Simulation summary

## monoclinic As1 F6 N1 S2 (C2/m, monoclinic)
vdW-DF3-opt1 results
mean atomic volume: 15.2 A^3/atom

## tetragonal Mo1 Ni5 Si6 (P4mm, tetragonal)
WC results
mean atomic volume: 11.9 A^3/atom

## cubic Cd6 O8 Ti1 (Fm-3m, cubic)
DFT-r2SCAN results
mean atomic volume: 13.6 A^3/atom

## trigonal Ba1 Mg2 Sb2 (P-3m1, trigonal)
r2SCAN+rVV10 results
mean atomic volume: 32.1 A^3/atom
experimental value: volume 31.92 Å³/atom (diffraction)